First-principles data

## monoclinic Cu2 F5 H4 N1 (Cc, no. 9)
r2SCAN results
E_f: -1.38 eV per atom

## B2 RhY (Pm-3m, no. 221)
r2SCAN results
calculated band-gap energy: 0.00 eV

## cubic Mo3 Ni1 (Pm-3m, no. 221)
MACE-MPA-0 (machine-learned potential) results
isotropic aggregate V_P: 5.788 km/s
shear sound speed (polycrystalline): 2.444 km/s
Debye temperature from elastic constants: 337.9 K

## L11 PtCu (R-3m), +3% biaxial strain in the (0001) plane
PET-MAD-S 1.6 (machine-learned potential) results
frequency of the lowest Γ-point optical mode (negative values denote imaginary frequencies): 131.5 cm⁻¹

## monoclinic N3 P1 Ti1 (C2/m, no. 12)
HSE06 results
calculated band-gap energy: 1.33 eV

## monoclinic Nb2 Np2 O12 Pu3 (C2/m, no. 12)
r2SCAN results
net magnetic moment μ: 0.13 μB/atom

## LaThBe4Si4 (P4/mmm)
PBEsol with the coupling to phonons results
γ: 14.82 mJ/(mol K²)

## cubic palladium (Pd) (Fd-3m, no. 227), (001) facet, 6.6 Å film
PBEsol results
density of states within about 0.2 eV of the Fermi energy: 1.715 states/eV per atom

## tetragonal F6 Mg1 Yb2 (I4/mmm, no. 139), no spin
r2SCAN results
average volume per atom: 12.4 Å^3/atom

## wurtzite ZnO (P63mc)
PBEsol results
frequency of the lowest Γ-point optical mode (negative values denote imaginary frequencies): 94.81 cm⁻¹
Tr(κ_L)/3 at 300 K: 48.02 W m⁻¹ K⁻¹
300 K lattice thermal conductivity (LTC) transverse to the c axis: 45.58 W m⁻¹ K⁻¹
c-axis lattice thermal conductivity at 300 K: 52.90 W m⁻¹ K⁻¹
directionally averaged lattice thermal conductivity at 300 K without isotope scattering: 53.32 W m⁻¹ K⁻¹
lab value: thermal conductivity = 60 W/(m K) (wurtzite, 300 K), thermal conductivity = 60 W/(m K) (wurtzite, in the basal plane), thermal conductivity = 54 W/(m K) (single crystal, along c, 300 K)

## Si2I5 (P-1)
r²SCAN+D4 results
E_f: -0.37 eV per atom

## MoP2 (P6/mmm)
PET-OMat-S (machine-learned potential) results
E_f: 0.44 eV per atom

## rhombohedral Cr2 Cu1 O6 V1 (R3, no. 146)
r2SCAN results
net magnetic moment μ: 0.60 μB/atom

## orthorhombic Br2 Li5 N1 (Immm, no. 71)
r2SCAN results
calculated density: 2.51 g cm⁻³
decomposition energy (negative if stable): -18 meV atom⁻¹

## indium phosphide (InP)
PBE results
reciprocal of the direction-averaged inverse hole effective mass: 0.095 m0
lab value: hole mass = 0.6 m_e (300 K)

## orthorhombic Li5 O4 Tl1 (Pmmn, no. 59)
HSE06 results
calculated smallest direct gap: 3.07 eV

## orthorhombic Ba1 Cd1 O2 (Cmcm, no. 63)
HSE06 results
calculated band-gap energy: 2.36 eV

## orthorhombic As2 O6 S1 (P21212, no. 18)
r²SCAN+D4 results
net magnetic moment μ: 0.00 μB/atom

## MgZn3S4 (P-43m)
r²SCANh results
calculated band-gap energy: 3.60 eV
lab value: Zn0.75Mg0.25S (alloy, P63mc): band gap = 3.95 eV (film, 300 K, optical transmission)

## aluminogermanate sodalite Na4Al3Ge3O12Cl
r²SCAN, for one domain at 0 K results
magnitude of d_33 along [001]: 0.0 pC/N

## trigonal antimony telluroiodide (SbTeI) (P3m1, no. 156)
r²SCAN+rVV10 results
E_f: -0.26 eV per atom
lab value: SbTeI (C2/m): formation enthalpy = -55.9 kJ/mol (at 298 K, by electromotive force measurements)

## triclinic S4 Se1 Sr2 V1 (P-1, no. 2)
r²SCAN+rVV10 results
E_f: -1.60 eV per atom

## LiReN2 (P63/mmc)
r2SCAN results
E_f: -0.67 eV per atom

## hexagonal K1 P1 Zn1 (P63/mmc, no. 194)
PBE results
E_f: -0.48 eV per atom

## tetragonal Ba1 Cu1 F1 Te1 (P4/nmm, no. 129)
r2SCAN results
average volume per atom: 23.0 Å^3/atom

## tetragonal Al1 As3 In2 (I-4m2, no. 119)
LDA results
remark: doubtful: the gap is so narrow that the bands may be inverted
effective mass of electrons: 0.02 m0

## trigonal Ba6 Ge1 (P-31m, no. 162)
r2SCAN results
calculated density: 3.42 g cm⁻³
cohesive energy per atom: 2.48 eV per atom
density of states at the Fermi energy: 1.19 per eV per atom

## monoclinic F6 Hg1 Rb2 Sr1 (P21/c, no. 14)
LDA results
E_f: -2.87 eV per atom

## AgAuS (Cmcm)
PBEsol results
calculated density: 9.386 g cm⁻³
mean nearest-neighbour (NN) spacing: 2.386 angstrom
unit-cell parameter a: 4.460 angstrom
cell length b: 7.168 angstrom
c: 7.457 angstrom
Au-site bond length averaged over the 3 nearest neighbours: 2.507 angstrom
lab value: AgAuS (petrovskaite): density = 9.44 g/cm³ (X-ray density)

## orthorhombic Ce2 H1 N3 Ru1 (Immm, no. 71)
r2SCAN results
calculated density: 8.25 g cm⁻³
decomposition energy (negative if stable): 6 meV atom⁻¹
cohesive energy per atom: 5.56 eV per atom
density of states at the Fermi energy: 0.68 per eV per atom

## graphite (C) (P63/mmc), -4.5% uniaxial strain along [11-20]
r²SCAN+rVV10 results
strain energy per atom: 63.35 meV atom⁻¹
uniaxial normal stress (compression negative): -53.77 GPa

## HBO2 (Cmc21)
HSE06 results
calculated smallest direct gap: 8.60 eV